Computed values

- Na2ThAu2Se4 (C2/m): DFT (PBEsol) (remark: without LO-TO splitting) ω_max(Γ) 186 cm⁻¹
- CuScSeS (#12), electrons in the conduction band: r2SCAN+SOC (remark: The undoped crystal's own electrons and holes change the coefficient by 10 μV/K or more up to 10¹⁸ per cm³ at 900 K, and the second set's often at heavier doping and lower temperature too. Those values hang on the gap, and on giving electrons and holes the same relaxation time. r2SCAN usually makes a gap too narrow. HSE06 gives these bands a gap of 1.63 eV) absolute Seebeck coefficient S(T = 300 K) at doping level N = 1e+18 cm⁻³ -608 μV/K, absolute Seebeck coefficient S(T = 300 K) at doping level N = 1e+19 cm⁻³ -410 μV/K, absolute Seebeck coefficient S(T = 300 K) at doping level N = 1e+20 cm⁻³ -213 μV/K, absolute Seebeck coefficient S(T = 300 K) at doping level N = 1e+21 cm⁻³ -60 μV/K
- Ca3Ge2P4 (P21/c), (100) surface, ending in Ca (out of CaGe) over half a plane of P, Ge, 2 Ca, Ge (out of CaGe) and P, from the bulk band edges: r2SCAN meta-GGA VBM depth below vacuum 2.01 eV
- Ca2PdCu3P4 (P-4m2): r2SCAN meta-GGA reflectance at a wavelength of 450 nm 37 %, reflectance at a wavelength of 550 nm 34 %, reflectance at a wavelength of 633 nm 46 %, reflectance at a wavelength of 650 nm 49 %
- Sr2PdCuGa4 (#38): r2SCAN meta-GGA unscreened Drude plasma frequency ħω_p 4.42 eV, minimum unscreened plasma energy over polarizations 3.72 eV, lowest plasmon energy ħω_pl 12.27 eV, plasmonic FOM (−Re ε/Im ε) at 633 nm 0.42, absorptance averaged over the solar spectrum in the opaque limit 40 %, luminous transmittance of a 10 nm thick film 38 %
- Pd3Sn2S2 (#166): DFT (PBEsol) (remark: without LO-TO splitting) ω_max(Γ) 342 cm⁻¹
- Lu4N2S3 (#12): r2SCAN shifted to the HSE06 gap computed energy difference ΔE (absorption onset minus band gap) 0.96 eV, energy at which direct absorption first reaches 10 per micrometre 3.66 eV, direct-transition absorption coefficient α(589 nm) 0.00 per μm, photovoltaic efficiency limit of a 0.5 μm film from direct optical transitions 3.6 %
- Mg4Ag3Au2 (#12): r2SCAN meta-GGA N(EF) with SOC 0.28 per eV per atom
- zincblende magnesium telluride: DFT (PBEsol) computed energy band gap 2.35 eV [measured: band gap = 3.5 eV (quoted in the Experimental column of Table 1)]
- LiMoOsAl (F-43m): r2SCAN meta-GGA distance between the nearest lithium and molybdenum atoms 2.61 Å, distance between the nearest molybdenum and osmium atoms 2.61 Å, distance between the nearest osmium and aluminum atoms 2.61 Å
- tin(IV) sulfide (#58): HSE06 hybrid DFT computed energy band gap 0.41 eV [measured: SnS2 (hexagonal, P-3m1): band gap = 2.3 eV]
- iron monosilicide (#194): r2SCAN meta-GGA N(E) within ~0.2 eV of EF 0.722 states/eV per atom, Fermi-surface average of vF 3.793 10⁵ m/s, spin polarisation of the electronic states near the Fermi level -50.55 %, largest local spin magnetic moment μ_spin 2.215 μ_B, energy relative to the CsCl-type phase 645.0 meV per atom
- SnGe9 (#8), B-for-Ge substitution (B_Ge) (site 4 of 5), 1 in 27: WC N(E) within ~0.4 eV of EF 0.126 states/eV per atom
- La2Ni3PtAs4 (#115): HSE06 hybrid DFT computed Eg (with SOC) 0.00 eV
- ZnHgAs2P2 (C2), 1 + 1 superlattice: r2SCAN meta-GGA formation energy from the elements -0.05 eV/atom
- MoPO4 (#2): r2SCANh formation energy from the elements -2.19 eV/atom
- FeB-type hafnium monosilicide: r2SCAN meta-GGA elastic compliance constant s11 at T = 0 K 5.27 1/TPa, elastic compliance constant s22 at T = 0 K 5.13 1/TPa, elastic compliance constant s33 at T = 0 K 3.43 1/TPa, elastic compliance constant s12 at T = 0 K -2.17 1/TPa, elastic compliance constant s13 at T = 0 K -0.83 1/TPa, elastic compliance constant s23 at T = 0 K -0.72 1/TPa
- α-ZnP2 (P43212), S on P's site, site 8b at 0.01 0.02 0.37, in the growth that favours it most: r2SCAN with HSE06 band edges E_form at the VBM (q = +1) 0.36 eV, E_form at the VBM (q = 0) 1.83 eV, E_form at the VBM (q = -1) 3.51 eV
- Sn(NH2)2F2 (#12): r2SCAN+rVV10 EFG Vzz (F) 9.71 ×10²¹ V/m², EFG asymmetry parameter η at the F site 0.05
- BaSnZnSb2 (#36), at 3 GPa: r2SCAN meta-GGA computed energy band gap 0.00 eV
- ScNi2Ga3 (#191): r2SCAN meta-GGA reflectance at a wavelength of 450 nm 45 %, reflectance at a wavelength of 550 nm 47 %, reflectance at a wavelength of 633 nm 47 %, reflectance at a wavelength of 650 nm 46 %
- BaAgGaSn2 (#119): r2SCAN meta-GGA EFG Vzz (Ga) -5.60 ×10²¹ V/m², EFG asymmetry parameter η at the Ga site 0.00, magnitude of the Ga quadrupole coupling constant 23.1 MHz, highest-frequency Ga NQR line 11.6 MHz, EFG Vzz (Sn) -12.9 ×10²¹ V/m², EFG asymmetry parameter η at the Sn site 0.05
- CsRbNpO4 (#107): r2SCAN+U EFG Vzz (Cs) -1.95 ×10²¹ V/m², EFG asymmetry parameter η at the Cs site 0.00, magnitude of the Cs quadrupole coupling constant 0.162 MHz, highest-frequency Cs NQR line 0.035 MHz, EFG Vzz (Rb) 0.96 ×10²¹ V/m², EFG asymmetry parameter η at the Rb site 0.00
- Sr6ZrO8 (#225), interstitial H atom (H_i): DD-RSH-CAM transition level (1-/1+) above Ev 5.08 eV, transition level (1-/1+) below Ec 1.84 eV
- Cm(CO3)2 (Cc): r2SCAN meta-GGA net magnetisation 6 μB per formula unit, magnetic polarization J 0.66 T
- Sc3Zr (#221): r2SCAN meta-GGA volume per atom 24.2 Å^3/atom
- TiPd6In5 (Cmmm): r2SCAN meta-GGA lightness (L*) 82, color coordinate a* -1, yellowness (b*) 10, metric chroma C*ab 10
- NaBiP2Se6 (P21): r2SCAN meta-GGA magnetic moment 0.00 μB per atom
- SiGe (Ge fraction 0.59375)/SiGe (Ge fraction 0.375) heterojunction, (001) orientation, at the in-plane lattice constant of Si0.5Ge0.5: HSE06+SOC CBO (Si0.625Ge0.375 relative to Si0.40625Ge0.59375) -0.212 eV, VBO (Si0.40625Ge0.59375 relative to Si0.625Ge0.375) 0.178 eV, computed band gap of Si0.40625Ge0.59375 0.955 eV, computed band gap of Si0.625Ge0.375 0.920 eV
- cubic Y2O3 (Ia-3), Be on Y's site, site 8a at 0 0 0: DD-RSH-CAM emission bandwidth at 300 K for electron capture by a center of charge 0 0.73 eV
- Pd8Cu3 (#12): r2SCAN meta-GGA (remark: metallic, and in good metals electrons carry most of the heat) B/G 3.54, longitudinal speed of sound 4.68 km s⁻¹, sound velocity vT (shear mode) 2.12 km s⁻¹, Debye sound velocity vD 2.39 km s⁻¹, ΘD 295 K, lower limit of lattice thermal conductivity 0.85 W/m·K
- Sr2PdPtGa4 (#38): r2SCAN meta-GGA imaginary dielectric function ε2 (interband only) at 3 eV 8.6, imaginary dielectric function ε2 (interband only) at 5 eV 4.6